Simulation summary

compound	symmetry	system	experimental value	functional	remark	result
BaCuScTe₃	Cmcm, #63	-	-	r2SCAN+rVV10	-	shear modulus 26 GPa; Young's modulus 65 GPa
scandium bismuthide	P6₃/mmc, #194	-	-	vdW-DF-cx	-	density of states within about 0.4 eV of the Fermi level 0.281 states/eV per atom
La2Co3Ru	C2/m	j: 0.2, double counting: fixed, bands: r2scan, kelvin: 600	-	r2SCAN+DMFT at 600 K with J = 0.2 eV and a fixed double counting	-	magnetic ions' share of the states at the poorer edge of the gap by DMFT, taken as 0 if there is no gap or a wide band sets it 0.00 %
Sc₃SiN₂	P6₃/mmc, #194	-	-	r²SCAN	-	mean Bader basin volume (Sc) 9.6 Å³; mean Bader basin volume (Si) 25.4 Å³; mean Bader basin volume (N) 14.3 Å³
Ti₂ZnIn	P4/mmm, #123	-	-	r²SCAN	-	reflectance (450 nm) 49 %; reflectance (550 nm) 50 %; reflectance (633 nm) 50 %; reflectance (650 nm) 51 %
Rb2BaSnSe4	I-42m	-	-	r2SCAN+rVV10	-	mean Bader charge (Rb) 0.78 e; mean Bader charge (Ba) 1.46 e; mean Bader charge (Sn) 1.22 e; mean Bader charge (Se) -1.06 e
Ba₃ZrIr₂O₉	P6₃/mmc, #194	-	-	r²SCAN	-	resistivity times mean free path along worst axis 789 ×10⁻¹⁶ Ω m²
FeCo₄Ga₅	P4/mmm, #123	-	-	r²SCAN	-	log moment slope with log volume 2.62; hydrostatic bulk modulus 161 GPa
GeTeSe	C2/m	-	-	r2SCAN+rVV10	-	mean phonon frequency (Ge) 178 cm-1; mean phonon frequency (Te) 90 cm-1; mean phonon frequency (Se) 124 cm-1
PtCu₂Zn₅	I4/mmm, #139	-	-	r²SCAN	-	states at Fermi level with spin-orbit coupling 0.25 per eV per atom; cohesive energy with spin-orbit coupling 2.78 eV/atom
karrooite (magnesium dititanate)	Cmcm, #63	V_O defect, 8f site at (0, 0.05, 0.11), most favorable growth conditions for the defect	-	r2SCAN with HSE06 band edges	further charges may be stable	formation energy with Fermi level at valence band top (charge +2) -5.64 eV; formation energy with Fermi level at valence band top (charge +1) -1.94 eV; formation energy with Fermi level at valence band top (charge 0) 2.06 eV
trigonal SiO₂(10-10) on Nb₂O₅(100)	-	-	-	r2SCAN+rVV10	-	shortest distance across 1.63 Å
NbPd	Pmma, #51	-	-	HSE	-	lowest optical phonon at the zone centre (negative if imaginary) 45.30 cm⁻¹
Fe₁₄AlSn	Cmmm, #65	-	-	HSE	doubtful	volume 13.1 Å³/atom
In₄AlP₅	I-4m2, #119	-	-	PET-OMat-S (machine-learned potential)	-	elastic constant C44 45.10 GPa; Poisson's ratio (Hill average) 0.270; Vickers hardness (empirical estimate) 5.132 GPa; longitudinal speed of sound in a polycrystal 5.051 km/s; transverse speed of sound in a polycrystal 2.835 km/s; elastic Debye temperature 320.5 K
poitevinite (CuSO₄·H₂O)	-	-	-	r2SCAN+U	-	field gradient Vzz (S) -2.39 ×10²¹ V/m²; field gradient's asymmetry (S) 0.59; quadrupole coupling size (S) 4.01 MHz; highest NQR line (S) 2.12 MHz
Y₃PdAu₂In₃	P-62m, #189	-	-	r²SCAN	-	electrons per atom (filled shells, In 5s) 1.2; band centre from the Fermi level (filled shells, In 5s) -5.91 eV; electrons per atom (filled shells, In 5p) 2.4; band centre from the Fermi level (filled shells, In 5p) -2.51 eV
C₂₈H₃₂N₂O₄S₄	P-1, #2	-	-	r2SCAN+rVV10	-	mean Bader charge (C) 0.01 e; mean Bader charge (H) 0.05 e; mean Bader charge (O) -1.37 e; mean Bader charge (N) -1.36 e; mean Bader charge (S) 1.55 e
CoNiAs₂	P-3m1, #164	-	-	r²SCAN	-	states at the Fermi level per eV per atom of its element (Co 3d) 0.88; states at the Fermi level per eV per atom of its element (Ni 3d) 0.57; states at the Fermi level per eV per atom of its element (As 4s) 0.049; states at the Fermi level per eV per atom of its element (As 4p) 0.34
Cu₄Zn₅Al	C2/m, #12	-	-	r²SCAN	-	volume 13.7 Å³/atom
HoZnIn	P6₃/mmc, #194	-	-	r²SCAN	-	mean Bader basin volume (Ho) 18.2 Å³; mean Bader basin volume (Zn) 20.2 Å³; mean Bader basin volume (In) 27.9 Å³
EuHg₂	P6/mmm, #191	-	volume = 26.42 Å³/atom (diffraction)	r²SCAN	-	volume 26.7 Å³/atom
La₃Rh₂Cu₂Ge₂Si₂	Immm, #71	-	-	r²SCAN	-	states at the Fermi level per eV per atom of its element (La 5d) 0.97; states at the Fermi level per eV per atom of its element (La 4f) 0.075; states at the Fermi level per eV per atom of its element (Rh 4d) 0.39; states at the Fermi level per eV per atom of its element (Cu 3d) 0.11; states at the Fermi level per eV per atom of its element (Ge 4s) 0.019; states at the Fermi level per eV per atom of its element (Ge 4p) 0.24
ScAl₂Sn	I4/mmm, #139	-	-	r²SCAN	-	interband ε2 (0.5 eV) 39; interband ε2 (0.75 eV) 26; interband ε2 (1 eV) 26; interband ε2 (1.25 eV) 34; interband ε2 (1.5 eV) 37; interband ε2 (2 eV) 43
Zr₈C₃N₄	R-3m, #166	-	-	r²SCAN	-	bulk modulus 226 GPa
SrRhZn₄	Pmma, #51	-	-	r²SCAN	-	plasma frequency 3.89 eV; rms Fermi velocity 5.47 ×10⁵ m/s; resistivity times mean free path 19.4 ×10⁻¹⁶ Ω m²; lowest plasma frequency 2.62 eV; highest plasma frequency 4.78 eV; resistivity times mean free path along best axis 13.7 ×10⁻¹⁶ Ω m²
Ge₇Si₂₅	P1, #1	electrons in the conduction band	-	HSE06 + SOC	-	Seebeck coefficient at 600 K (doping 1e+18 per cm³) -588 μV/K; Seebeck coefficient at 600 K (doping 1e+19 per cm³) -390 μV/K; Seebeck coefficient at 600 K (doping 1e+20 per cm³) -202 μV/K; Seebeck coefficient at 600 K (doping 1e+21 per cm³) -68 μV/K
Y₂Ag₂SiGe	P-6m2, #187	1:1 superlattice	-	PET-MAD-S 1.6 (machine-learned potential)	-	volume 21.0 Å³/atom
Zr5VAu2	P-4m2	-	-	PBEsol+DMFT	not the ground state	largest lasting moment of a d shell in the paramagnet 1.681 μB; largest instantaneous moment of a d shell 2.511 μB; mass enhancement of the quasiparticles 1.955
Ra₂NBr	R-3m, #166	-	-	r2SCAN+rVV10	-	field gradient Vzz (Br) 4.92 ×10²¹ V/m²; field gradient's asymmetry (Br) 0.00; quadrupole coupling size (Br) 36.7 MHz; highest NQR line (Br) 18.4 MHz
InNbTeO₅(TeO₃)	Pca2₁, #29	neutral V_Te defect, 4a site (0.21, 0.75, 0.15), Te-rich conditions	-	r²SCAN	-	change of net moment 0.0 μB
Mg₆Ni₂Rh	Immm, #71	-	-	r²SCAN	-	colour CIELAB (L*) 82; colour CIELAB (a*) 1; colour CIELAB (b*) 8; colour CIELAB (C*) 8